Calculated properties

IrGaSr₂O₆ [#14] by r2SCAN -> cell volume per atom 12 Å^3/atom
Ti₄Hg₃SrO₁₂ [#12] by r2SCAN -> cell volume per atom 14 Å^3/atom
ZnLuCsTeSe₂ [#63] by r2SCAN+rVV10 -> cell volume per atom 32 Å^3/atom
AlMoMnW [#216] by PBEsol -> cell volume per atom 14 Å^3/atom
CrKP₂Se₅S₂ [#5] by r2SCAN+rVV10 -> cell volume per atom 26 Å^3/atom
LaSc2Zr [P4/mmm] by r2SCAN -> cell volume per atom 27 Å^3/atom
Ac2FeAlO6 [P4/nbm] by r2SCAN+U -> cell volume per atom 12 Å^3/atom
ilmenite NiTiO3 [R-3], +3% uniaxial strain along [1-100] by r2SCAN+rVV10 (remark: not the ground state) -> cell volume per atom 10 Å^3/atom; vs experiment: unstrained NiTiO3 (R-3): volume = 10.11 Å³/atom (diffraction)
MnSbSe₄ [#12] by r2SCAN+rVV10 -> cell volume per atom 24 Å^3/atom
ordered Lu₂Te₀.₅S₂.₅ [#6] by HSE06 -> cell volume per atom 26 Å^3/atom
AgCuF₂ [#51] by PBEsol+D3 (remark: doubtful: it relaxed to a cell whose proportions differ from the given one's by over 8%) -> cell volume per atom 12 Å^3/atom
SrMg6Ga4 [P-6m2] by r2SCAN -> cell volume per atom 22 Å^3/atom
NiPtZr₂Si₄ [#6] by PBEsol -> cell volume per atom 16 Å^3/atom
filled beta-Mn-type Rh₂Mo₃N by r2SCAN -> cell volume per atom 13 Å^3/atom
CoPd2AuIn2 [P-4m2] by HSE06 -> cell volume per atom 18 Å^3/atom
Co₂Ca₂O₅ [#13] by r2SCAN+U -> cell volume per atom 12 Å^3/atom; vs experiment: volume = 11.94 Å³/atom (240 K, diffraction)
WGe₂ (tungsten digermanide) [#139] by optB88-vdW -> cell volume per atom 16 Å^3/atom
Zn₂Hg₃Mg₂Te₇ [#160], -0.75% (10-10) biaxial strain by SevenNet-0+D3(BJ) (machine-learned potential) -> cell volume per atom 32 Å^3/atom
1T-niobium ditelluride, [11-20] axis strained uniaxially by +2.25% by vdW-DF2 -> cell volume per atom 32 Å^3/atom; vs experiment: unstrained NbTe2 (C2/m): volume = 26.20 Å³/atom (diffraction)
Pb₅K₂Cl₁₂ [#12] by r2SCAN+rVV10 -> cell volume per atom 30 Å^3/atom
WTi₃C₃N [#160] by GFN1-xTB (tight binding) -> cell volume per atom 9 Å^3/atom
ZnIr₂Hf [#225] by MS0 -> cell volume per atom 15 Å^3/atom
MgPb₃S₄ [#123] by PET-MAD-S 1.6 (machine-learned potential) -> cell volume per atom 25 Å^3/atom
Al₃CuCo₄ [#166] by SevenNet-l3i5 (machine-learned potential) -> cell volume per atom 11 Å^3/atom
AlNi₆Mo [#123] by PBEsol -> cell volume per atom 11 Å^3/atom
PtNiCo₄ [#31], (2,2) superlattice by SevenNet-0 (machine-learned potential) -> cell volume per atom 12 Å^3/atom
Cd₃Zn₃Ru [#12] by PET-OMat-S (machine-learned potential) -> cell volume per atom 18 Å^3/atom
PbGeSe₂ [#8] by r2SCAN+rVV10 -> cell volume per atom 28 Å^3/atom
L21 InAu₂Zr by WC -> cell volume per atom 19 Å^3/atom; vs experiment: volume = 19.05 Å³/atom (diffraction)
Sn₄GaIn₄ [#10] by r2SCAN -> cell volume per atom 26 Å^3/atom
PtTa₂C [#194] by r2SCAN -> cell volume per atom 14 Å^3/atom
Al₂PbTe₄ [#56] by r2SCAN -> cell volume per atom 34 Å^3/atom